Computed values

| crystal | space group | system | method | remark | net magnetization [μ_B/atom] | experimental value |
|---|---|---|---|---|---|---|
| rutile-type calcium dibromide | - | - | hybrid DFT (HSE06) | - | 0.0 | - |
| V2MoRu | Fm-3m | - | DFT (r2SCAN) | - | 0.0 | - |
| YCoRhGe2 | I-4m2 | - | DFT (r2SCAN) | - | 0.0 | - |
| Ba4ScU3O12 | C2/m | - | r2SCAN+U | - | 0.2 | - |
| NH4ReCl6 | C2/c | - | r2SCAN+rVV10 | - | 0.2 | - |
| MoO(PO4) | P4/n | - | r2SCAN+U | the magnetic order is undecided | 0.1 | - |
| FrHgSb | P63/mmc | - | r2SCAN+rVV10 | - | 0.0 | - |
| Bi4Al7CrO18 | P2 | - | DFT (r2SCAN) | - | 0.0 | - |
| Fe2Al9 | P21/c | - | DFT (r2SCAN) | - | 0.1 | - |
| LuIrAl4GeSi | R3m | - | DFT (r2SCAN) | - | 0.0 | - |
| InFeRh4Al2 | P4/mmm | - | r2SCAN+SOC | not the ground state | 0.6 | - |
| titanium sesquisulfate | P-1 | - | r2SCAN+U | - | 0.1 | - |
| MnNiSe2O8 | P-3m1 | - | DFT (PBEsol) | not the ground state | 0.6 | - |
| In3AsS6 | C2/c | - | r2SCAN+rVV10 | - | 0.0 | - |
| CaBeI4 | Pnma | - | r2SCAN+rVV10 | - | 0.0 | - |
| La2Cr4SiGe3C2 | I4mm | - | rev-vdW-DF2 | - | 0.4 | - |
| NbMo4Co | F-43m | - | DFT (LDA) | not the ground state | 0.2 | - |
| rock-salt magnesium sulphide | Fm-3m | - | DFT (r2SCAN) | - | 0.0 | - |
| Ta2Co6B | Fm-3m | spins ferromagnetic | WC | doubtful: differences from other cells or methods may come from unequal k-meshes, smearings or other settings | 0.0 | - |
| YAu3O6 | C2/c | - | r2SCAN+rVV10 | - | 0.0 | - |
| Sc5GeTe4 | I4/m | - | r2SCAN+rVV10 | - | 0.0 | - |
| Ba2GdInSe5 | Cmc21 | - | B3LYP | in its own antiferromagnetic order | 0.0 | - |
| Sr4Cu2O7 | Cmmm | - | r2SCAN+U | - | 0.0 | - |
| iron(II) pyroborate | P-1 | - | r2SCAN0 | in its own antiferromagnetic order | 0.0 | - |
| ordered Mg0.75Cd0.25Te | Pmn21 | - | HSE06+D3 | - | 0.0 | - |
| Heusler Co2FeGa | - | - | MS2 | - | 1.2 | saturation moment per atom 1.292 μB |
| BaLa4Si3O13 | P21/m | - | DFT (r2SCAN) | - | 0.0 | - |
| CaAl2P2 | P63/mmc | - | hybrid DFT (HSE06) | - | 0.0 | - |
| potassium red bronze (KMo3O9) | - | - | revPBE+D3 | - | 0.0 | - |
| CaPrNi2O6 | P21/m | - | DFT (r2SCAN) | 4f moments left out | 0.1 | - |
| RbTlNpBr6 | P-31c | - | r2SCAN+U | - | 0.3 | - |
| tristrontium aluminate | C2/c | - | hybrid DFT (HSE06) | - | 0.0 | - |